Q: What does DFT (PBEsol) give for Cs2K4IBr5 (Cmmm)?
A: The incompressibility is 13 GPa.

Q: What does DFT (r2SCAN) give for intermetallic Ti5TaSn2 (I4/mmm)?
A: The incompressibility is 128 GPa.

Q: What does AFQMC give for cubic cadmium(II) sulfide (F-43m)?
A: The incompressibility is 66 GPa.
When CdS (P63mc) is measured, the bulk modulus is 60.7 GPa.

Task: estimate the DFT (r2SCAN) result for the praseodymium manganese boride PrMnB4 (I4/mmm).
Answer: incompressibility 165 GPa